crystal & space group & case & functional & result & experiment \\
\hline
IrPtCo₆Si₄ & Pm & -1% biaxial strain in the (001) plane & PBEsol+DMFT & Sommerfeld coefficient γ 46.90 mJ/(mol K²) & - \\
VFeCo & I4mm & - & DFT-r2SCAN & energy above the hull (EAH) 83 meV per atom; crystal binding energy relative to isolated atoms 4.79 eV per atom; total density of states (TDOS) at EF 0.77 per eV per atom; bare linear specific-heat coefficient γb 5.46 mJ/(mol K²); density ρ 7.64 g cm⁻³ & - \\
beta-iron tetraphosphide (FeP4) & - & - & DFT-r2SCAN & constant-volume heat capacity at 50 K 5.0 J/(mol K); constant-volume heat capacity at 100 K 30.0 J/(mol K); constant-volume heat capacity at 200 K 77.5 J/(mol K); constant-volume heat capacity at 298 K 99.0 J/(mol K); constant-volume heat capacity at 600 K 117.5 J/(mol K); constant-volume heat capacity at 1000 K 122.0 J/(mol K) & - \\
Ga₅P₃Se₂S & Pmm2 & - & DFT-r2SCAN & S_vib at 50 K 33 J/(mol K); S_vib at 100 K 103 J/(mol K); S_vib at 200 K 229 J/(mol K); S_vib at 298 K 322 J/(mol K); S_vib at 600 K 503 J/(mol K); S_vib at 1000 K 640 J/(mol K) & - \\
Cr₂MnC & Cmcm & - & DFT-r2SCAN & energy above the hull (EAH) 92 meV per atom; crystal binding energy relative to isolated atoms 4.39 eV per atom; total density of states (TDOS) at EF 0.75 per eV per atom; bare linear specific-heat coefficient γb 7.08 mJ/(mol K²); density ρ 6.96 g cm⁻³ & - \\
GaSiPN₄ & R3 & - & first-order quasi-harmonic phonons in HSE06 (with r²SCAN's k-mesh correction) & orientationally averaged CLTE at T = 300 K calculated with HSE06 1.5 ppm/K; HSE06 mean CLTE, 300 K to 1000 K 2.9 ppm/K; thermodynamic Grüneisen parameter at 300 K calculated with the HSE06 hybrid functional 0.47; HSE06-calculated thermal pressure slope αV·KT at 300 K 1.01 MPa/K; Reuss bulk modulus BR at 300 K (HSE06) 230.9 GPa; HSE06 isobaric heat capacity at 300 K 98.7 J/(mol K) & - \\
Heusler Cu₂ZrAl & - & - & DFT-r2SCAN & S_vib at 50 K 13.2 J/(mol K); S_vib at 100 K 43.2 J/(mol K); S_vib at 200 K 95.6 J/(mol K); S_vib at 298 K 131.6 J/(mol K); S_vib at 600 K 198.8 J/(mol K); S_vib at 1000 K 249.2 J/(mol K) & - \\
Cr₄AlGa & P4/nmm & - & PBEsol+DMFT & Sommerfeld coefficient γ 18.594 mJ/(mol K²) & - \\
NbSe & P63/mmc & - & PBEsol+DMFT & Sommerfeld coefficient γ 4.542 mJ/(mol K²) & - \\
ScMn₆Si₆ & P6/mmm & - & DFT-r2SCAN & energy above the hull (EAH) 2 meV per atom; crystal binding energy relative to isolated atoms 4.38 eV per atom; total density of states (TDOS) at EF 0.21 per eV per atom; bare linear specific-heat coefficient γb 6.4 mJ/(mol K²); density ρ 5.35 g cm⁻³ & - \\
MnCu₆Zn₅ & Immm & - & DFT-r2SCAN & energy above the hull (EAH) 18 meV per atom; crystal binding energy relative to isolated atoms 2.92 eV per atom; total density of states (TDOS) at EF 0.26 per eV per atom; bare linear specific-heat coefficient γb 7.3 mJ/(mol K²); density ρ 8.38 g cm⁻³ & - \\
Pd8GeSb2 & Immm & - & DFT-r2SCAN & energy above the hull (EAH) 59 meV per atom; crystal binding energy relative to isolated atoms 4.19 eV per atom; total density of states (TDOS) at EF 0.32 per eV per atom; bare linear specific-heat coefficient γb 8.4 mJ/(mol K²); density ρ 10.68 g cm⁻³; ΔEf with SOC -0.390 eV per atom & - \\
zinc-blende cobaltous oxide (CoO) & F-43m & - & harmonic phonons (r²SCAN, with PBEsol+U's Born charges) & vib. entropy (298 K, r2SCAN) 45.2 J/(mol K); harmonic heat capacity CV at 298 K (r2SCAN) 39.8 J/(mol K); wavenumber of the largest imaginary mode at the r²SCAN level (written as negative, 0 if absent) 0 cm^-1; ⟨ωph⟩ (r2SCAN) 316 cm^-1; zero-point energy EZP from r2SCAN phonons 58.8 meV per atom; highest lattice vibrational frequency from the r2SCAN meta-GGA 567 cm^-1 & CoO (Fm-3m): standard entropy = 53 J/(mol K) (298.15 K, evaluated compilation), heat capacity = 55.2 J/(mol K) (298.15 K) \\
V₅Te₄ & I4/m & +0.75% shear strain between [001] and [110] & PBEsol+DMFT & Sommerfeld coefficient γ 32.553 mJ/(mol K²) & - \\
Sn3GeO5 & P21 & - & r²SCAN, harmonic & ratio of the frequencies just above and just below the lowest phonon gap in r2SCAN (1 for a gapless spectrum) 1.03; zero-point energy EZP from r2SCAN phonons 54.8 meV per atom; vib. entropy (298 K, r2SCAN) 241.2 J/(mol K) & - \\
RuAl₁₄ & P4₂/mnm & - & DFT-r2SCAN & energy above the hull (EAH) 100 meV per atom; crystal binding energy relative to isolated atoms 3.83 eV per atom; total density of states (TDOS) at EF 0.40 per eV per atom; bare linear specific-heat coefficient γb 14.2 mJ/(mol K²); density ρ 3.37 g cm⁻³ & - \\